mercury manganese sulfide (HgMnS₂) (Pna2₁) was studied in r2SCAN, where its mean atomic volume equals 23.5 Å3/atom.
Within r²SCAN with HSE06 band edges, a Dy-for-Tl substitution in lithium thallium oxide (Li₅TlO₄) (P4₂/nmc) (remark: 4f levels left out) is found to have a (+/0) donor level above the valence band of 0.88 eV and a (+/0) donor level below the conduction band of 2.42 eV.
BaMoAsO₆ (P312) was studied in HSE06, where its net spin moment equals 0.11 μB per atom.
A15 Ti₃Pt was studied in WC, where its density of electronic states g(E) within roughly 0.4 eV on either side of the Fermi level equals 1.262 states/eV per atom.
Within r2SCAN, sodium lithium silicide (NaLi₃Si₆) (Pnma) is found to have a density of states effective mass for electrons of 2.1 m0, an effective density of states in the conduction band at 300 K of 7.5e+19 cm^-3, a gap to the next-higher conduction band of 0.00 eV, a hole effective mass of 0.53 m0, a mdh* of 0.73 m0 and an effective DOS Nv (T = 300 K) of 1.6e+19 cm^-3.
Within MACE-MPA-0 (machine-learned potential), ruthenium antimonide (Ru₂Sb₃) (R3̄c) is found to have a heat of formation of -0.10 eV atom⁻¹.
Within r²SCAN+U, copper nickel oxide (Cu₂NiO₄) (Fdd2) is found to have a Vzz at the Cu nucleus of -14.6 ×10²¹ V/m², a ηQ(Cu) of 0.01, a modulus of the copper nuclear quadrupole coupling e²Qq/h of 77.5 MHz, a highest zero-field quadrupole resonance frequency of the Cu nuclei of 38.7 MHz, a Vzz at the Ni nucleus of -5.60 ×10²¹ V/m² and a ηQ(Ni) of 0.11.
Within r2SCAN, MgTeO3 (Pnma) is found to have a CBM effective mass of 0.93 m0.
Within HSE06, rubidium nickel rhodium fluoride (RbNiRhF₆) (P312) is found to have a magnitude of the largest Ni magnetic moment within atomic spheres of 1.76 μ_B.
intermetallic Rh₂IrGa₃ (P4/mmm) was studied in r2SCAN, where its shear modulus G equals 74.6 GPa, its Young's modulus (Y) equals 201 GPa, its Poisson's coefficient ν equals 0.35, its ρ equals 12.3 g/cc, its incompressibility K equals 222 GPa and its universal anisotropy equals 0.02.
Experimentally, Cd2Os2O7 (Fd-3m) has a highest zone-centre phonon of 774 cm⁻¹ (roughly, at 15 K, by Raman scattering, on a single crystal). Within r2SCAN, pyrochlore cadmium osmate (remark: without LO-TO splitting) is found to have a maximum zone-center phonon frequency (no LO-TO splitting) of 803 1/cm.
ullmannite-type IrSbSe (P213) was studied in r2SCAN, where its density of states effective mass for electrons equals 5.5 m0, its effective density of states in the conduction band at 300 K equals 3.2e+20 cm^-3, its gap to the next-higher conduction band equals 0.00 eV, its hole effective mass equals 0.46 m0, its mdh* equals 2.5 m0 and its effective DOS Nv (T = 300 K) equals 9.6e+19 cm^-3.
Within r²SCAN with HSE06 band edges, a N-site vacancy in barium vanadium nitride (Ba₂VN₃) (Cmce) (Wyckoff position 8f (0, 0.1, 0.37), at the chemical potential limit most favorable to the defect) (remark: further charges may be stable) is found to have an E_form (EF at midgap) of -0.02 eV.
a K (110)/Ta-terminated Ta₂N (0001) (ε-Fe2N structure) stack was studied in r²SCAN+rVV10, where its reversible work per unit area to separate the interface into two free surfaces equals 1.26 J m-2, its work of adhesion Wad (at most 2γ_metal) equals 0.26 J m-2, its contact angle θ equals 0 ° and its interfacial spacing d equals 3.16 angstrom.
Within r²SCAN+rVV10, CsAcSeS (R3m) is found to have a valence-band separation Ev1 − Ev2 of 0.00 eV.
P-type conduction in chalcopyrite silver gallium ditelluride was studied in HSE06 + spin-orbit coupling, where its Seebeck coefficient α for a doping density of 1e+18/cm³ at 600 K equals 513 μV/K, its Seebeck coefficient α for a doping density of 1e+19/cm³ at 600 K equals 322 μV/K, its Seebeck coefficient α for a doping density of 1e+20/cm³ at 600 K equals 162 μV/K and its Seebeck coefficient α for a doping density of 1e+21/cm³ at 600 K equals 57 μV/K.